First-principles data

Na₂Er₂B₂TeO₁₀ in P2₁/c
functional: DFT-r2SCAN
mean on-site force constant Φii of Na: 43 N/m
mean on-site force constant Φii of Er: 265 N/m
mean on-site force constant Φii of B: 625 N/m
mean on-site force constant Φii of Te: 770 N/m
mean on-site force constant Φii of O: 291 N/m

Rh2ZnGa in P4/mmm
functional: DFT-r2SCAN
unscreened Drude plasma frequency ħω_p: 5.79 eV
smallest principal value of unscreened ħω_p: 5.71 eV
lowest plasmon frequency: 19.14 eV
solar absorptance of an opaque sample: 43 %
visible light transmittance of a 10 nm film: 26 %
spectral width of the hyperbolic regime: 0.00 eV

ScNiGe in P6₃mc, on the lattice of ScNiSn
functional: DFT-PBEsol
density of states N(E) averaged over approximately EF ± 0.2 eV: 0.758 states/eV per atom
directionally averaged bare plasma frequency: 3.891 eV
ab-plane unscreened plasma frequency: 3.486 eV
c-axis unscreened plasma energy: 4.596 eV
direction-averaged ρλ: 11.91 10⁻¹⁶ Ω m²
basal-plane ρλ: 16.68 10⁻¹⁶ Ω m²

GdCuZn2 in Cmcm
functional: DFT-r2SCAN
shortest Cu–Zn distance: 2.54 Å
shortest Gd–Cu distance: 2.79 Å

MgCd₄S₅ in R3m, Mg-site Li (Li_Mg)
functional: r²SCAN+rVV10 with HSE06 band edges
0–0 transition energy for electron capture starting from charge state 0: 2.06 eV
relaxation energy E_rel (electron capture, initial charge 0): 0.83 eV
mean phonon energy of the q → q − 1 electron-capture transition with q = 0: 25 meV
lower limit of the Huang-Rhys parameter for electron capture at q = 0: 33.5
classical energy barrier to non-radiative electron capture by the defect in charge state 0: 0.45 eV
free-to-bound emission peak (radiative electron capture, initial q = 0): 1.23 eV

Co₂PdSiO₄ in Fmm2, +3% biaxial strain in the (001) plane
functional: r²SCANh
highest spin moment of any atom: 2.625 μB

La₁₂MgSi₅ in Immm
functional: DFT-r2SCAN
crystal density: 5.42 g/cm3

Cd₄TeSe₃ in Pmm2, Te vacancy (V_Te)
functional: DD-RSH-CAM
remark: further charges may be stable
(+2/0) transition level above the valence band: 1.21 eV
(+2/0) transition level below the conduction band: 0.49 eV

BaSrMo₂O₈ in I4̄m2
functional: DFT-r2SCAN
root-mean-square displacement of Ba along one axis at 298 K: 0.110 Å
root-mean-square displacement of Sr along one axis at 298 K: 0.115 Å
root-mean-square displacement of Mo along one axis at 298 K: 0.108 Å
root-mean-square displacement of O along one axis at 298 K: 0.150 Å

monoclinic SiAs, at 3 GPa
functional: DD-PBE0
theoretical bandgap energy: 0.9 eV
experiment: SiAs (C2/m) at ambient pressure: band gap 1.45 eV (powder, diffuse reflectance)

half-Heusler TiNiPb
functional: DFT-r2SCAN
6p-projected electron count per Pb site in the occupied bands: 3.2
normalized first moment of the occupied Pb 6p projected density of states about the VBM: -2.74 eV

Ba₅In₅Si in P6̄m2
functional: DFT-r2SCAN
CIELAB lightness L*: 78
CIELAB a*: 2
CIE b*: 2
CIELAB chroma C*: 3

C₁₄H₂₀N₂O₄ in C2/c
functional: DFT-HSE06
theoretical bandgap energy: 4.3 eV

Li2MgCl4 in Cmmm
functional: r²SCAN+D3(BJ)
electron effective mass m*: 0.41 m_0

MnNiO2 in Cmmm, at 12 GPa
functional: DFT-r2SCAN
V/N: 9 Å3/atom

UNp3N4 in I4/mmm
functional: DFT-r2SCAN
density of states at the Fermi level with spin-orbit coupling: 0.98 per eV per atom